Calculated properties

HSE06 + spin-orbit coupling predicts that holes in MgHg3Te4 (space group I-42m) has a max. power factor/τ (T = 300 K) of 5.5 ×10¹⁰ W/(m K² s), a max. power factor/τ (T = 600 K) of 15 ×10¹⁰ W/(m K² s) and a max. power factor/τ (T = 900 K) of 29 ×10¹⁰ W/(m K² s). TM gives ordered Hf₀.₅Zr₀.₅Co₂ (space group F4̄3m) a formation energy per atom of -0.32 eV atom⁻¹. r²SCAN+rVV10 predicts that MgCdZn₂Se₄ (space group I4̄2m) has a specific isochoric heat capacity cv at T = 298 K of 0.323 J/(g K). HSE gives BiN₂F₅ (space group Immm) an electronic part of the relative permittivity (εel) of 2.08, an index of refraction of 1.44, a birefringence Δn of 0.034, a below-gap reflectance of 0.033 and an electronic polarisability of 8.66 Å³ per formula unit. r²SCAN gives Ca₄Rh₇Sb₆ (space group Im3̄m) a Ca 3d projected DOS at the Fermi level (states/eV per Ca atom) of 0.19, a Rh 4d projected DOS at the Fermi level (states/eV per Rh atom) of 0.48, a Sb 5s projected DOS at the Fermi level (states/eV per Sb atom) of 0.057 and a Sb 5p projected DOS at the Fermi level (states/eV per Sb atom) of 0.26. SevenNet-0 (machine-learned potential) gives PbCdSnS3 (space group P3m1) (+1.5% biaxial strain in the (0001) plane) a volume of 24.7 Å^3/atom. r²SCAN predicts that HfAg₂Zn₃ (space group P6/mmm) has a compression modulus of 121 GPa. HSE predicts that FrCaH₃ (space group Pm3̄m) has a calculated electronic band gap of 3.98 eV. r²SCAN+rVV10 gives CaAs (space group P-62m) (at 600 K) a force from third-order IFCs as % of that from second-order IFCs at classical thermal displacements of 30, a four-phonon scattering as a percentage of all scattering of heat-carrying phonons of 10 and a coherence contribution to lattice thermal conductivity in percent of 11. HSEsol gives K₂Au₂SnS₄ (space group P1̄) a calculated lowest direct bandgap of 2.99 eV. r²SCAN predicts that BaZnF4 (space group Cmc21) has a volume of 14.8 Å^3/atom. As measured, it has a volume of 14.79 Å³/atom (10 K, diffraction). r²SCAN gives the (010) facet of Y₂Te₃ (diyttrium tritelluride) (space group Fddd) a surface ionization potential of 5.25 eV. r²SCAN+U gives LiSrFeF₆ (space group P2₁/c) an average Bader volume of Li of 2.9 Å³, an average Bader volume of Sr of 16.7 Å³, an average Bader volume of Fe of 7.3 Å³ and an average Bader volume of F of 15.1 Å³. PBE0 predicts that the F_{O}–N_{O} pair in bixbyite scandium sesquioxide has a binding energy Eb for (F_{O}-N_{O})••• formed from F_{O}• + N_{O}•• (positive = bound) of -0.33 eV, a binding energy Eb for (F_{O}-N_{O})•• formed from F_{O}• + N_{O}• (positive = bound) of -0.09 eV, a binding energy Eb for (F_{O}-N_{O})• formed from F_{O}• + N_{O}× (positive = bound) of 0.10 eV, a binding energy Eb for (F_{O}-N_{O})× formed from F_{O}• + N_{O}′ (positive = bound) of 0.34 eV, a binding energy Eb for (F_{O}-N_{O})′ formed from F_{O}× + N_{O}′ (positive = bound) of 0.05 eV and a binding energy Eb for (F_{O}-N_{O})′′ formed from F_{O}′ + N_{O}′ (positive = bound) of -0.21 eV. r²SCAN gives La₃Y₃Al₂₂ (space group Cm) an average Bader volume of La of 22.4 Å³, an average Bader volume of Y of 17.3 Å³ and an average Bader volume of Al of 20.2 Å³. r²SCAN predicts that Ag₁₂GaSn₃ (space group P4/mmm) has an ε2^inter(0.5 eV) of 69, an ε2^inter(0.75 eV) of 39, an ε2^inter(1 eV) of 25, an ε2^inter(1.25 eV) of 18, an ε2^inter(1.5 eV) of 14 and an ε2^inter(2 eV) of 5.0. r²SCAN predicts that Mg₃Pt₂In (space group Cmmm) has an electric field gradient (EFG) Vzz at indium nuclei of -6.56 ×10²¹ V/m², a quadrupole asymmetry parameter for indium of 0.20, a magnitude of CQ(In) of 122 MHz and a highest NQR transition frequency for In of 20.3 MHz. HSE gives Ta₃O₆N (space group Cm) a calculated electronic band gap of 3.38 eV. r²SCAN+D4 predicts that Ni (space group Fm-3m) has a single-crystal elastic constant C33 of 319 GPa, a single-crystal elastic constant C44 of 152 GPa and a single-crystal elastic constant C66 of 152 GPa. As measured, it has a C44 of 125 GPa (fcc). r²SCAN + spin-orbit coupling predicts that n-type carriers in ordered Sr₀.₅Ca₀.₅Te (space group R3̄m) has a thermopower at room temperature for a doping level of 1e+18 cm⁻³ of -484 uV/K, a thermopower at room temperature for a doping level of 1e+19 cm⁻³ of -289 uV/K, a thermopower at room temperature for a doping level of 1e+20 cm⁻³ of -117 uV/K and a thermopower at room temperature for a doping level of 1e+21 cm⁻³ of -29 uV/K. GGA-PBEsol gives the (110) surface of YScRhPt (space group P4mm) (7.0 Å film) a surface energy σ of 1.38 J/m2. r²SCAN+rVV10 gives a Ruddlesden–Popper SrPr₂Al₂O₇(001) slab (against: Si) (remark: 4f levels left out) a surface ionisation potential from a semi-local functional of 4.43 eV and a surface semi-local DFT electron affinity (EA) of 0.87 eV. r²SCAN gives ZrCoPtZn (space group F4̄3m) an unscreened Drude plasma frequency ħω_p of 3.65 eV, a ħω of the lowest plasmon of 14.46 eV, a solar energy absorption of an opaque layer of 49 %, a luminous transmittance of a 10 nm thick film of 22 % and an average interband ε₂ between 800 and 2500 nm of 26. MVS predicts that a BaFe₂Se₄(100) slab (space group I4/m) (slab thickness = 11.5 Å) has a magnetization M of 1.13 Bohr magnetons per atom.